Computed values

Compound & Space group & System & Method & Remark & Result & lab value \\
\hline
AlPO2S2 & P42/m & - & r²SCAN+rVV10 & - & density 2.21 g/cm³; energy above competing phases 78 meV/atom; cohesive energy 4.91 eV/atom & - \\
monoclinic HfO$_2$ & P2$_1$/c, no. 14 & complex of a substitutional Mg impurity at the Hf site and a substitutional La impurity at the Hf site & PBE0 & the host may rearrange around La_Hf–Mg_Hf(+2); the host may rearrange around La_Hf(+1); the host may rearrange around Mg_Hf(+1) & binding energy (positive if they attract) (La_Hf(+1) + Mg_Hf(+1) → La_Hf–Mg_Hf(+2)) 0.48 eV & - \\
orthorhombic Y$_3$NTe$_3$ & Pnma, no. 62 & - & r²SCAN+rVV10 & - & formation energy -1.75 eV/atom & - \\
M-type TaYO$_4$ & - & - & HSE06@PBE & - & calculated band gap 5.99 eV & optical gap = 5.0 eV (single crystal, absorption edge from Tauc plots of polarized transmittance) \\
rhombohedral Mo$_3$Lu$_2$Ba$_6$O$_{18}$ & R-3m, no. 166 & - & r2SCAN & - & electrons per atom (filled shells, Ba 5p) 5.9; band centre from the valence band top (filled shells, Ba 5p) -10.74 eV; electrons per atom (filled shells, Lu 5d) 1.4; band centre from the valence band top (filled shells, Lu 5d) -2.59 eV; electrons per atom (filled shells, Lu 4f) 14; band centre from the valence band top (filled shells, Lu 4f) -1.58 eV & - \\
sulvanite-type TaCu$_3$Te$_4$ & - & Ta on the Cu site & DD-RSH-CAM & - & transition level above valence band (+1/0) 0.74 eV; transition level below conduction band (+1/0) 1.12 eV; transition level above valence band (0/-1) 1.57 eV; transition level below conduction band (0/-1) 0.29 eV & - \\
olivine Fe$_2$GeS$_4$ & - & - & r2SCAN & - & field gradient Vzz (Ge) 1.00 ×10²¹ V/m²; field gradient's asymmetry (Ge) 0.60; quadrupole coupling size (Ge) 4.75 MHz; highest NQR line (Ge) 0.768 MHz & - \\
ZrVRu2 & P4/mmm & - & PBEsol & - & elastic constant C12 177.9 GPa; elastic constant C13 158.6 GPa; elastic constant C33 349.0 GPa; elastic constant C44 77.93 GPa; largest spin moment on one atom 0.576 μB; Poisson's ratio (Hill average) 0.331 & - \\
Fe4Ni3PtSi16 & I4/mmm & - & r2SCAN & - & net magnetic moment 0.00 μB/atom & - \\
tetragonal AgPt$_3$Ru$_2$ & P4/mmm, no. 123 & - & PBEsol & - & lowest optical phonon at the zone centre (negative if imaginary) 64.93 cm⁻¹ & - \\
triclinic Cu$_8$Ba$_8$O$_{19}$ & P1, no. 1 & - & r2SCAN & - & density 6.16 g/cm³; energy above competing phases 39 meV/atom; cohesive energy 4.66 eV/atom; states at Fermi level 0.16 per eV per atom & - \\
orthorhombic HfInAgS$_3$ & Cmcm, no. 63 & - & r2SCAN & - & electron density of states mass 3.0 m_e; effective density of conduction states at 300 K 1.3e+20 per cm³; distance to the next conduction band 0.00 eV; hole mass 0.47 m_e; hole density of states mass 1.3 m_e; effective density of valence states at 300 K 3.7e+19 per cm³ & - \\